* orthorhombic MgCrO₄ (magnesium chromate) (space group No. 63), absolute temperature 600 K: r2SCAN meta-GGA median mean free path of heat-carrying phonons 9.4 nm, thermal-conductivity-weighted median phonon group velocity 3.3 km/s, median phonon lifetime (heat-carrying modes) 2.9 ps
* orthorhombic CsTiO(AsO₄) (space group No. 33): r2SCAN meta-GGA atomic volume 16 Å3/atom [experimental value: volume 15.42 Å³/atom (183 K, diffraction)]
* tetragonal ordered Cd₀.₅Zn₀.₅Te (space group No. 122), neutral v_Te defect, tellurium chemical potential at its upper limit: r2SCANh ΔEf 3.0 eV
* rhombohedral RbK₂Au₃Sb₂ (space group No. 166): r2SCAN+rVV10 density-of-states mass of conduction electrons 0.31 mₑ, effective density of states in the conduction band at room temperature 4.4e+18 cm⁻³, E_CB2 − E_CB1 0.74 eV, mh 0.45 mₑ, mh* (DOS) 2.4 mₑ, effective density of states in the valence band at room temperature 9.5e+19 cm⁻³
* NaBaP3O6N3H3 (space group C2/m): r2SCAN meta-GGA static k value 7
* orthorhombic SrIrGe₂ (space group No. 63): r2SCAN meta-GGA interband contribution to ε2 at 0.5 eV 39, interband contribution to ε2 at 0.75 eV 31, interband contribution to ε2 at 1 eV 27, interband contribution to ε2 at 1.25 eV 27, interband contribution to ε2 at 1.5 eV 19, interband contribution to ε2 at 2 eV 14
* orthorhombic Rb₄Hf₂(O₂)F₁₀ (space group No. 71): r2SCAN+rVV10 heat of formation -3.4 eV/atom
* monoclinic Pt₂Zn₃ (space group No. 12): r2SCAN meta-GGA atomic volume 14 Å3/atom